DFT results

rock-salt PaN, (100) slab, PaN-terminated, with PaN beneath
functional: r2SCAN
isotropic part of the surface stress tensor (positive for tension): 4.2 N/m

B2S2O9 in C2
functional: HSE06+BSE
Eb^exc of the direct-exciton ground state: 2.280 eV
photon energy of the first optically allowed exciton resonance: 7.227 eV
refractive index at 589 nm including excitonic effects: 1.656

AgCuF₃ in No. 62
functional: PBEsol
a: 5.543 Å
length of lattice vector b: 7.886 Å
c: 5.523 Å
mass density: 6.284 g/cc
mean distance to the closest neighbouring atom: 2.085 Å
minimum interatomic distance: 2.003 Å

Ba₃Mg₆CuAg₂In₃ in No. 42
functional: r2SCAN
remark: doubtful: it includes the strain energy of another functional's geometry
mixing energy relative to BaMg₂AgIn and BaMg₂CuIn in the I4mm structure: -3.758 meV atom⁻¹

MgZrRhIn in No. 216
functional: r2SCAN
K/G: 2.50
longitudinal speed of sound: 4.97 km/s
transverse elastic wave velocity vt: 2.54 km/s
average sound velocity: 2.84 km/s
θD: 323 K
minimum lattice thermal conductivity κ_min: 0.81 W/(m K)

Nb₃AsS₃ in No. 176
functional: r2SCAN
CIE 1976 lightness: 71
colour parameter a*: -1
CIELAB b*: 4
chroma in the CIE L*a*b* colour space: 4

V₂Mo₂Ge₃Si₅ in No. 38, Mn_V (next to 3 Ge and 7 Si), 1 out of 6
functional: PBEsol
ΔE_sub: 0.49 eV

Ni₂HfSi in No. 194
functional: r2SCAN
elastic modulus c11: 351 GPa
elastic modulus c12: 149 GPa
elastic modulus c13: 116 GPa
elastic modulus c33: 316 GPa
elastic modulus c44: 103 GPa

D019 WCo₃
functional: r2SCAN
cell volume per atom: 11.5 Å³/atom
measured: volume = 11.69 Å³/atom (diffraction)

A-type Y₂O₃, temperature: 300
functional: HSE06
HSE06 lattice thermal conductivity κ_lat in the c direction at room temperature from the phonon Boltzmann equation: 5.03 W/(m K)
measured: Y2O3 (Ia-3): thermal conductivity = 13.5 W/(m K) (approximate value)

RbAg(NO₃)₂ in No. 14
functional: r2SCAN
elastic modulus c46: 1.1 GPa

CaNiPN, slab cut parallel to the (100) plane, about 7 Å thick, orientation given in the ordered crystal's axes, with lead in place of the outermost calcium
functional: PBEsol
electron work function: 3.56 eV

C16 Zr₂Ni
functional: r2SCAN
Ni quadrupolar coupling magnitude: 0.195 MHz
maximum nickel nuclear quadrupole resonance (NQR) frequency: 0.097 MHz

In₂SnTeO₈ in No. 65
functional: r2SCAN
Te–O nearest-neighbor distance: 1.92 Å
Sn–O nearest-neighbor distance: 1.98 Å
In–O nearest-neighbor distance: 2.10 Å

Sc₆MnIn₂ in No. 189
functional: r2SCAN
bulk resistivity times mean free path along the axis where the product is largest: 77.0 ×10⁻¹⁶ Ω m²
degree of spin polarization of the current: -1 %

melt-quenched amorphous SiO₂, Hᵢ, averaged over sites
functional: r2SCAN
remark: the same calculation in HSE06 failed its lab check; a learned potential made the glass
trap level Et − Ev (+/0): 4.12 eV
trap level Et − Ev (0/-): 3.24 eV
trap level Et − Ev (+/-): 3.68 eV

ordered GeSe₀.₇₅S₀.₂₅ in No. 31, (110) slab, GeS-terminated, with GeSe beneath, from the bulk band edges
functional: HSE06
E_vac − E_VBM: 4.88 eV

AgCuGaF6 in C2/c
functional: r2SCAN
shear modulus: 16.6 GPa
tensile modulus: 45.0 GPa
Poisson coefficient: 0.35
mass density: 4.82 g/cc
bulk modulus: 44.9 GPa
universal anisotropy: 1.2

TlCuZrTeS₂ in No. 63
functional: r2SCAN+rVV10
interband imaginary permittivity ε″ at 3 eV: 7.1
interband imaginary permittivity ε″ at 5 eV: 8.1

Ge/Si0.34375Ge0.65625 on Si0.25Ge0.75(001)
functional: HSE06 + spin-orbit coupling
conduction-band edge of Si₀.₃₄₃₇₅Ge₀.₆₅₆₂₅ above that of Ge: -0.132 eV
valence-band edge of Ge above that of Si₀.₃₄₃₇₅Ge₀.₆₅₆₂₅: 0.314 eV
calculated band gap of Ge: 0.704 eV
calculated band gap of Si₀.₃₄₃₇₅Ge₀.₆₅₆₂₅: 0.886 eV

LiV₆O₁₃ in No. 12
functional: r2SCAN+U
mass density: 3.84 g/cc

ordered Ga₀.₂Al₀.₈P in No. 82, +1% isotropic strain within the (110) plane
functional: PET-MAD-S 1.6 (machine-learned potential)
E_strain: 1.822 meV atom⁻¹
mean in-plane normal stress in the tension-positive convention: 1.435 GPa

CuInGeSe₄ in No. 82, In_Ge, in the growth regime where the defect forms most readily
functional: r2SCAN+rVV10 with HSE06 band edges
E_f(q = 0, EF = E_VBM): 0.98 eV
E_f(q = -1, EF = E_VBM): 1.06 eV

Sc₆RuGa₂ in No. 189
functional: r2SCAN
R(450 nm): 43 %
R(550 nm): 40 %
R(633 nm): 48 %
R(650 nm): 49 %

L12 TaRh3 in Pm-3m, +2.25% shear strain between [110] and [001]
functional: PBEsol
lowest optical-branch frequency at the BZ center (negative for an imaginary mode): 121.9 cm^-1

CsHoCoSe₃ in No. 63
functional: r2SCAN+rVV10 and PBEsol+U
electronic part of the relative permittivity (εel): 6.82
ionic part of the relative permittivity: 6.14
refractive index: 2.61
linear birefringence: 0.651
optical reflectivity at photon energies below Eg: 0.199
αel: 27.3 Å³ per formula unit

C7H10Al3FNO12P3 in P-1
functional: r2SCAN+rVV10
electron DOS effective mass: 16 m_e
NC (300 K): 1.6e+21 cm^-3
energy distance from the lowest conduction band to the next: 0.15 eV
m*_DOS,h: 18 m_e
300 K effective density of valence-band states NV: 1.9e+21 cm^-3
valence-band separation Ev1 − Ev2: 0.00 eV

GaN, +3% isotropic strain within the (10-10) plane
functional: r2SCAN
E_strain: 24.80 meV atom⁻¹
mean in-plane normal stress in the tension-positive convention: 11.24 GPa

YNiO3 in Pnma, O migration by the vacancy mechanism, path: the easiest
functional: r2SCAN+U on a learned potential's paths
activation energy for migration: 0.87 eV

VCoNiSi₃ in No. 160, +0.75% [1-100] uniaxial strain
functional: HSE06
calculated smallest valence-to-conduction band gap at the same k-point: 1.337 eV
median photon energy hν for optical transitions: 3.037 eV

SrCu₂GaAl in No. 129
functional: r2SCAN
real dielectric function ε1(633 nm): -15
imaginary dielectric function ε2(633 nm): 12

AlIn₅P₆ in No. 162
functional: SCAN
remark: doubtful: it includes the strain energy of another functional's geometry
mixing energy relative to AlP and InP in the P63/mmc structure: 34.44 meV atom⁻¹